Calculated properties

monoclinic BeAs2 (beryllium arsenide) (C2/c) by r2SCAN -> hole Fröhlich coupling constant 0.017, E_bind of the hole polaron 0.88 meV, hole effective mass including the polaron correction 0.25 m0, average LO phonon energy 53 meV
tetragonal Ti2MoIn intermetallic (P4/mmm) by r2SCAN -> V/N 17.4 A^3/atom
monoclinic RbLiTlCl3 (rubidium lithium thallium chloride) (P2_1/m) by r2SCAN+rVV10 -> hole eff. mass (b direction) 5.7 m0, hole effective mass along a direction 2° from [101] 6.7 m0
orthorhombic Na2SnGeP2 (Pmn2_1), (001) face by r2SCAN+rVV10 -> surface energy 0.58 J/m2
cubic Ta3Re3O (tantalum rhenium oxide) (Fd-3m), (211) face by r2SCAN -> surface energy 2.47 J/m2
monoclinic FeSi (iron monosilicide) (C2/m) by r2SCAN -> plasma frequency 2.13 eV, root mean square (RMS) electron velocity on the Fermi surface 2.42 ×10⁵ m/s, λ × ρ0 29.1 ×10⁻¹⁶ Ω m², lowest plasma frequency ωp 1.15 eV, maximum plasma energy ħω_p 2.99 eV, resistivity–mean free path product along the best axis 16.6 ×10⁻¹⁶ Ω m²
tetragonal MoNi4Pt3 intermetallic (I4/mmm) by r2SCAN -> electric field gradient Vzz at Mo 4.56 ×10²¹ V/m², quadrupole asymmetry parameter for molybdenum 0.00, modulus of the molybdenum nuclear quadrupole coupling e²Qq/h 2.43 MHz, highest-frequency Mo NQR line 0.728 MHz, electric field gradient Vzz at Ni 1.08 ×10²¹ V/m²
ZnO(10-10) (P6_3mc) on BeO(0001)A (P6_3mc) by r2SCAN+rVV10 with HSE06 band edges -> valence-band edge of the film above that of the substrate 0.93 eV, conduction-band edge of the film above that of the substrate -6.14 eV
AuPuO5 (P-1) by r2SCAN -> n-type DOS effective mass 1.1 m0, conduction-band effective DOS at 300 K 3.1e+19 per cm³, splitting between the lowest CB and the next like-spin CB 0.55 eV, mh 1.5 m0, hole DOS effective mass 2.5 m0, 300 K effective density of valence-band states NV 1e+20 per cm³
yavapaiite-type BaGe(PO4)2 by r2SCAN -> V/N 13.0 A^3/atom; vs expt.: volume = 12.95 Å³/atom (293 K, diffraction)
Sr2Ca4Sb3F2 (I4/mmm) by r2SCAN+rVV10 -> ε2^inter(0.5 eV) 8.0, ε2^inter(0.75 eV) 3.1, ε2^inter(1 eV) 3.4, ε2^inter(1.25 eV) 3.7, ε2^inter(1.5 eV) 2.3, ε2^inter(2 eV) 1.0
tetragonal ThPoO (P4/nmm) by r2SCAN+rVV10 -> ΔE_hull 0.0 meV per atom, crystal binding energy relative to isolated atoms 6.63 eV atom⁻¹, mass density 10.16 g/cc, ΔEf with SOC -2.697 eV atom⁻¹
Pb3SnO (Pm-3m) by PBEsol -> V/N 24.9 A^3/atom
tetragonal NaAlTe2 (sodium aluminum telluride) (I-42d) by HSE06+D3 -> E_f -0.76 eV atom⁻¹
monoclinic ordered PdIn0.5Ga0.5 (P2_1) by r2SCAN -> Pd 4d orbital occupancy per atom 9.3, EF-referenced center of mass of the occupied Pd 4d partial DOS -3.22 eV, In 5s orbital occupancy per atom 1.0, EF-referenced center of mass of the occupied In 5s partial DOS -6.16 eV, In 5p orbital occupancy per atom 2.0, EF-referenced center of mass of the occupied In 5p partial DOS -3.77 eV
monoclinic Sc6Pt5Al intermetallic (P2/m) by r2SCAN -> R(450 nm) 31 %, R(550 nm) 43 %, R(633 nm) 54 %, R(650 nm) 56 %
orthorhombic Zn(NH3)CO3 (Pna2_1) by r2SCAN and r2SCAN+rVV10 (remark: signs depend on the cell's orientation) -> ionic Pockels coefficient r42 -1.61 pm/V, ionic Pockels coefficient r33 -1.62 pm/V, ionic Pockels coefficient r23 -0.54 pm/V, ionic Pockels coefficient r13 0.13 pm/V, ionic Pockels coefficient r51 -0.40 pm/V
InSeF (C2/m) by HSE06+D3 -> V/N 22.1 A^3/atom
orthorhombic Sr6IrPt intermetallic (Amm2) by r2SCAN+rVV10 -> DOS at EF 0.60 per eV per atom
monoclinic AcP2O6Cl (C2/c) by r2SCAN shifted to the HSE06 gap -> 589 nm refractive index along an indicatrix axis inclined at 12° to a 1.73, nb(589 nm) 1.74, principal index of refraction at λ = 589 nm with vibration direction 10° from c 1.76
orthorhombic HfIr6Ga5 intermetallic (Immm) by r2SCAN -> average imaginary part of the interband relative permittivity (800–2500 nm) 24
MgO (magnesium monoxide), Rh replacing Mg (Rh_Mg), substitution level 1/27 by r2SCAN -> cell parameter a 4.216 Å, avg. dopant–NN distance (6 neighbors) 2.185 Å, per-atom volume change ΔV/V0 0.798 %
argutite (germanium(IV) oxide) by r2SCAN -> n-type DOS effective mass 0.27 m0, conduction-band effective DOS at 300 K 3.5e+18 per cm³, energy offset of the second conduction band from the first 4.07 eV, mh 1.4 m0, hole DOS effective mass 1.4 m0, 300 K effective density of valence-band states NV 4e+19 per cm³
NiAs-type MoN (P63/mmc) by r2SCAN (remark: has imaginary modes; without LO-TO splitting) -> highest Γ-point phonon frequency 610 cm^-1